{"formula": "monoclinic Ba2BiSbO6", "case": "Sn_Bi", "xc": "r2SCAN with HSE06 band edges", "luminescence band width at room temperature for capture of a hole by the defect with charge -1 [eV]": 0.55}
{"formula": "tetragonal YScCd", "sg": "I4mm", "xc": "GGA-PBEsol", "elastic constant C13 [GPa]": 55.88, "elastic constant C33 [GPa]": 66.97, "elastic constant C44 [GPa]": 38.08, "intraband plasma frequency ωp (isotropic average) [eV]": 2.931, "ωp (basal plane) [eV]": 3.289, "free-carrier plasma energy in the c direction [eV]": 2.032}
{"formula": "tetragonal Ba3GeO", "sg": "I4/mcm", "xc": "r²SCAN", "electronic band gap at the r2SCAN level without SOC [eV]": 0.19, "experimental value": "Ba3GeO (orthorhombic inverse perovskite, Pnma): band gap 0.58 eV (ceramic, 300 K, diffuse reflectance)"}
{"formula": "tetragonal LaAlSn2", "sg": "P4/mmm", "xc": "r²SCAN", "La-5d N(EF) per eV per La atom": 0.37, "La-4f N(EF) per eV per La atom": 0.14, "Al-3p N(EF) per eV per Al atom": 0.23, "Sn-5s N(EF) per eV per Sn atom": 0.044, "Sn-5p N(EF) per eV per Sn atom": 0.35}
{"formula": "SrLi2Ni", "sg": "Cmcm", "case": "on the lattice of SrLi2Pd", "xc": "GGA-PBEsol", "bulk modulus [GPa]": 22}
{"formula": "trigonal RbCdRhBr6", "sg": "P312", "xc": "r2SCAN+rVV10 shifted to the HSE06 gap", "static index of refraction (electronic only)": 1.94, "clamped-ion dielectric permittivity ε(∞)": 3.77, "index of refraction n for 589 nm light": 2.03, "zero-frequency electronic birefringence Δn(0)": 0.051, "Δn(589 nm)": 0.069, "V-number": 13}
{"formula": "rhombohedral LaZrN2", "sg": "R-3m", "case": "at the lattice parameters of YZrN2", "xc": "GGA-PBEsol", "basal-plane resistivity due to electron-phonon scattering at room temperature [μΩ-cm]": 12.10, "c-axis electron-phonon resistivity at room temperature [μΩ-cm]": 10.67, "EPC constant λ": 0.385, "conduction-electron mean free path at room temperature [nm]": 11.29}
{"formula": "orthorhombic Pb2IrRhN2", "sg": "Pmmm", "xc": "GGA-PBEsol", "calculated band gap [eV]": 0.00}